When triclinic C₁₂H₁₄Cl₄N₄O₂Pt (P1̄, no. 2) is calculated with r2SCAN+rVV10 shifted to the HSE06 gap, the refractive index at 589 nm (at 29° from b) is 1.73, the refractive index at 589 nm (at 27° from a) is 2.01 and the refractive index at 589 nm (at 14° from c) is 2.11.
When rhombohedral Sr₂ScNi₉ (R3̄m, no. 166) is calculated with r²SCAN, the states at the Fermi level is 0.61 per eV per atom.
When monoclinic CuAgSbO₃ (Pc, no. 7) (at 2.5 GPa) is calculated with GGA-PBEsol, the mean electron effective mass is 1.97 electron masses.
When monoclinic Ni₅Si (Cm, no. 8) is calculated with r²SCAN, the states at the Fermi level is 1.10 per eV per atom.
When rhombohedral VFeF₆ (R3̄, no. 148) (+1% biaxial strain in the (0001) plane) is calculated with r²SCAN (remark: doubtful), the mean in-plane stress, positive in tension is 0.299 GPa.
We ran r2SCAN+rVV10 shifted to the HSE06 gap on monoclinic Ba₂SrIn₂As₄ (C2/m, no. 12) and found that its calculated onset above band gap is 0.21 eV, its onset of direct absorption at 10 per μm is 1.85 eV, its direct absorption at 589 nm is 15 per μm and its efficiency of an ideal solar cell 0.5 μm thick by direct absorption is 19.9 %.
Measurements on Hf3N4 (I-43d) find a volume of 10.75 Å³/atom (diffraction). When monoclinic hafnium(IV) nitride (C2/m, no. 12) is calculated with vdW-DF2, the volume is 13.9 Å³ per atom.
We ran GGA-PBEsol on monoclinic Ga₂Al₃N₅ (C2/m, no. 12) (remark: doubtful) and found that its mean electron effective mass is 0.35 electron masses.
When a (110)-oriented surface of tetragonal Ag₉Cu (P4/m, no. 83) (18.0 Å film) is calculated with GGA-PBEsol, the surface energy is 1.29 J/m².
We ran r²SCAN on tetragonal Rh₄Ir₄Pt (I4/mmm, no. 139) and found that its mean Bader charge (Rh) is 0.10 e, its mean Bader charge (Ir) is -0.04 e and its mean Bader charge (Pt) is -0.23 e.
When a Co/CdSe(0001̄) stack is calculated with r2SCAN with HSE06 band edges (remark: this method failed a lab check: a barrier's change between two contacts on one III–V crystal; this method failed a lab check: a barrier's change between two nitrides or other such compounds on Si or Ge), the electron barrier is 0.13 eV and the hole barrier is 1.29 eV.
When orthorhombic La₂NiRhGe₄ (Amm2, no. 38) is calculated with r²SCAN, the interband ε2 (3 eV) is 12 and the interband ε2 (5 eV) is 9.5.
We ran r²SCAN on tetragonal W₂Al (I4/mcm, no. 140) and found that its volume is 15.3 Å³ per atom.
When cubic Cs₂SrCdCl₆ (Fm3̄m, no. 225) (+1.6% biaxial strain in the (110) plane, other dimensions held) is calculated with r²SCAN, the calculated band gap is 4.73 eV.
When the (0001) surface of NiAs-type TiSb (P63/mmc) (ending in half a plane of Ti over Sb) is calculated with r²SCAN, the work function is 3.13 eV.
We ran r2SCAN with HSE06 band edges on a native O interstitial (Oᵢ) in monoclinic V₂Te₂O₉ (P2₁/c, no. 14) (remark: further charges may be stable) and found that its unpaired electrons (charge +4) is 0.00, its unpaired electrons (charge +2) is 2, its unpaired electrons (charge 0) is 0.00 and its unpaired electrons (charge -2) is 0.00.
When Hf2CuAl (Amm2) is calculated with r²SCAN, the plasma frequency is 4.13 eV, the rms Fermi velocity is 3.69 ×10⁵ m/s, the resistivity times mean free path is 11.6 ×10⁻¹⁶ Ω m², the lowest plasma frequency is 3.15 eV, the highest plasma frequency is 5.24 eV and the resistivity times mean free path along best axis is 7.96 ×10⁻¹⁶ Ω m².
We ran r2SCAN with HSE06 band edges on F on O's site in double perovskite Ba2MgWO6 (Fm-3m) (in the growth that favours it most) (remark: further charges may be stable) and found that its formation energy with Fermi level at valence band top (charge +1) is -2.75 eV and its formation energy with Fermi level at valence band top (charge 0) is 0.63 eV.
We ran r²SCAN on rhombohedral Sc₄Pt₂AgGa (R3̄m, no. 166) and found that its bulk modulus is 119 GPa.
We ran r2SCAN+rVV10 on orthorhombic NH₄CdCl₃ (Pnma, no. 62) and found that its mean electron effective mass is 0.43 electron masses.
We ran r²SCAN on Y₂ZnS₄ thiospinel and found that its mean on site force constant (Y) is 149 N/m, its mean on site force constant (Zn) is 71 N/m and its mean on site force constant (S) is 109 N/m.
When SrPt3Si2 (P6/mmm) is calculated with HSEsol+SOC (remark: doubtful), the density of states within about 0.2 eV of the Fermi level is 0.343 states/eV per atom.
We ran r²SCAN on monoclinic Ca₂Pt₂ZnSn₃ (Cm, no. 8) and found that its formation energy is -0.77 eV per atom.
We ran r²SCAN on tetragonal Zr₅Ti₄Ir₄ (I4/m, no. 87) and found that its resistivity times mean free path along worst axis is 27.1 ×10⁻¹⁶ Ω m².